Calculated properties

Compound, Space group, System, measured, Functional, Remark, Result
a-HfGeOx (Hf:Ge = 93:7), -, -, -, r2SCAN+rVV10, a learned potential made the glass, harmonic lattice specific heat C_V at 500 K 0.328 J g⁻¹ K⁻¹; harmonic lattice specific heat C_V at 600 K 0.339 J g⁻¹ K⁻¹
C8H18Cu3N12O6S2, P-1, "(10-1)-oriented surface, N-terminated, with CuHO beneath, from the bulk band edges", -, r2SCAN+rVV10, -, conduction band minimum below the vacuum level 5.0 eV
Hf6NiTe2, P31m, "point defect P_{Te}, sublattice concentration 1/6", -, PBEsol+DMFT, -, largest paramagnetic-state d-shell local moment at long times 0.046 μB; highest instantaneous on-site magnetic moment of the d electrons 1.078 μB
Y2Au on AlN(10-10), -, -, -, r2SCAN meta-GGA, -, interfacial energy σ 0.59 J/m2
Mg6Ga5Sn, Cmmm, -, -, r2SCAN meta-GGA, -, reflectance trough wavelength 690 nm; R at the reflectance dip 67 %
ZrTiIr6, P4/mmm, -, -, GGA-PBEsol, -, resistivity ρ at 300 K 13 uOhm cm
TaNbV4, F-43m, -, -, r2SCAN meta-GGA, -, total DOS at the Fermi energy calculated with SOC 1.61 per eV per atom; E_coh (SOC) 5.49 eV per atom
monoclinic ZnAs2, -, "point defect C_{As}, at (0.07, 0.74, 0.89) on a 4e lattice site", -, r2SCAN with HSE06 band edges, -, unpaired electron count at charge 0 1; unpaired electron count at charge -1 0.00
Sc3Mg2Zn2, C2/m, -, -, r2SCAN meta-GGA, -, shortest Zn–Zn distance 2.44 Å; Sc–Zn nearest-neighbor distance 2.78 Å; Mg–Zn nearest-neighbor distance 2.89 Å
SrScGe, I4/mmm, -, -, r2SCAN meta-GGA, -, bulk modulus B_0 45 GPa
CuPtPS2, Cmc21, conduction electrons, -, r2SCAN + SOC, "The undoped crystal's own electrons and holes change the coefficient by 10 μV/K or more up to 10¹⁹ per cm³ at 300 K, up to 10²⁰ at 600 K and up to 10²⁰ at 900 K, and the second set's often at heavier doping and lower temperature too. Those values hang on the gap, and on giving electrons and holes the same relaxation time. r2SCAN usually makes a gap too narrow. HSE06 gives these bands a gap of 0.71 eV", maximum power factor per unit relaxation time (PF/τ) for Seebeck magnitudes ≥ 100 μV/K at room temperature 19 ×10¹⁰ W/(m K² s)
ScAl3N4, Cm, -, -, "r2SCAN, harmonic", -, "minimum optical phonon frequency at q = 0 (r2SCAN, imaginary given as negative) 203 cm-1; max. phonon frequency at q = 0 (r2SCAN, without NAC) 751 cm-1; minimum r2SCAN phonon frequency at cell-doubling zone-boundary points (negative if imaginary) 127 cm-1; max. imag. phonon freq. (r2SCAN, listed as negative, 0 if none) 0 cm-1; upper limit of the r2SCAN phonon spectrum 869 cm-1; first moment of the normalized r2SCAN phonon density of states 484 cm-1"
Ni3Cu2Al2, C2/m, -, -, r2SCAN meta-GGA, -, electric field gradient V_zz at Cu -2.62 ×10²¹ V/m²; electric field gradient asymmetry η at the copper nucleus 0.42; abs(C_Q) for Cu 13.9 MHz; highest ν_NQR(Cu) 7.17 MHz; electric field gradient V_zz at Al 0.91 ×10²¹ V/m²; electric field gradient asymmetry η at the aluminum nucleus 0.07
Pb4SeBr6, Imm2, -, -, r2SCAN shifted to the HSE06 gap + SOC, -, long-wavelength index of refraction 2.58; electronic part of the relative permittivity (ε_el) 6.64; optical constant n at 589 nm 2.89; static electronic birefringence 0.091; optical anisotropy Δn (589 nm) 0.094; lowest photon energy with direct absorption coefficient α_dir ≥ 1 μm⁻¹ 2.31 eV
SrSc2Zn9, R-3m, -, -, r2SCAN meta-GGA, -, bare intraband plasma frequency ħω_p 4.23 eV; minimum unscreened ħω_p over polarizations 3.82 eV; energy of the lowest-lying plasmon 12.04 eV; plasmonic quality factor −ε_1/ε_2 at 633 nm 0.46; α_s (opaque sample) 36 %; T_vis of a 10 nm film 37 %
Ca3Au4Ge2, C2/m, -, -, r2SCAN meta-GGA, -, CIELAB lightness 78; CIELAB a* 1; b* coordinate in CIELAB colour space 5; C*_ab 5
MnIr5, Amm2, -, -, r2SCAN meta-GGA, -, calculated fundamental gap including spin–orbit effects 0.00 eV
Hf5ZrN5, C2/m, "neutral O interstitial, 44-atom cell, from the pure elements", -, GGA-PBEsol, -, formation energy -4.3 eV
amorphous Zr76Ba17Ti7 oxide, -, -, -, r2SCAN+rVV10, a learned potential made the glass; this method failed its lab check; its conductivities tend to be low, thermal conductivity at 600 K from Allen-Feldman theory 0.978 W/(m·K)
BaAlH5, Pna21, holes in the valence band, -, HSE06 + SOC, -, "S (300 K, doping 1e+18 cm⁻³) 513 μV K⁻¹; S (300 K, doping 1e+19 cm⁻³) 317 μV K⁻¹; S (300 K, doping 1e+20 cm⁻³) 139 μV K⁻¹; S (300 K, doping 1e+21 cm⁻³) 37 μV K⁻¹"
Y3NiAl3Si2, P-62m, -, -, r2SCAN meta-GGA, -, second-order elastic constant C11 163 GPa; second-order elastic constant C12 57.3 GPa; second-order elastic constant C13 63.8 GPa; second-order elastic constant C33 190 GPa; second-order elastic constant C44 102 GPa
"InAlSb (In fraction 0.375)–MgSeTe (Te fraction 0.875) heterointerface, pseudomorphic on In0.375Al0.625Sb(110)", -, -, -, HSE06 + SOC, this method failed a lab check: barrier for electrons, conduction band offset ΔE_c (positive if lower in the first layer) 0.260 eV
Ni7Ga16SeS32, C2/m, -, -, r2SCAN+rVV10, -, total magnetic moment per atom 0.0 μB per atom
ZnIn3AsSe4, P1, -, -, r2SCAN and r2SCAN+rVV10, -, electronic part of the relative permittivity (ε_el) 7.58; vibrational part of the static dielectric constant 3.34; optical refractive index 2.75; Δn 0.034; below-bandgap Fresnel reflectance 0.218; electronic polarizability volume 40.3 Å³ per formula unit
Tm2Ir2Cu, Immm, -, -, r2SCAN meta-GGA, 4f moments left out, total magnetic moment per atom 0.0 μB per atom
c-BN, -, -, volume 5.91 Å³/atom (diffraction), HSE06 hybrid DFT, -, mean atomic volume 6 A^3/atom
Bi4Cu4Se9, Pnma, -, -, r2SCAN meta-GGA, -, calculated VBM–CBM gap 0.5 eV
monoclinic NiP2, -, -, "formation enthalpy -129.3 kJ/mol (298 K, relative to white phosphorus)", r2SCAN+D4, -, formation energy -0.4 eV per atom
RbSrCrCl6, P-31c, -, -, r2SCAN+U+rVV10, -, E_above_hull 76 meV atom⁻¹; D_calc 2.63 g/cm^3
P-3m1 SrMg2As2(0001) on F-43m ZnSe(110), -, -, -, r2SCAN+rVV10 with HSE06 band edges, -, valence band offset ΔE_v (positive if lower in the substrate) 0.396 eV; conduction band offset ΔE_c (positive if lower in the substrate) -0.0877 eV
CaEu2(BO3)2, C2/m, -, -, r2SCAN meta-GGA, -, μ_0M_s 1.19 T
GeAsSe, C2/m, -, -, r2SCAN + SOC, "The undoped crystal's own electrons and holes change the coefficient by 10 μV/K or more up to 10¹⁸ per cm³ at 600 K and up to 10¹⁹ at 900 K, and the second set's often at heavier doping and lower temperature too. Those values, of which some even have their sign reversed, hang on the gap, and on giving electrons and holes the same relaxation time. r2SCAN usually makes a gap too narrow. HSE06 gives these bands a gap of 1.06 eV", Seebeck coefficient along the most conductive principal axis at 600 K without doping 113 μV K⁻¹; Seebeck coefficient along the most conductive principal axis at 900 K without doping 37 μV K⁻¹; undoped Seebeck coefficient along the second-best conducting direction at 600 K -574 μV K⁻¹; undoped Seebeck coefficient along the second-best conducting direction at 900 K -429 μV K⁻¹; intrinsic thermopower along the third most conductive direction at 600 K -186 μV K⁻¹; intrinsic thermopower along the third most conductive direction at 900 K -122 μV K⁻¹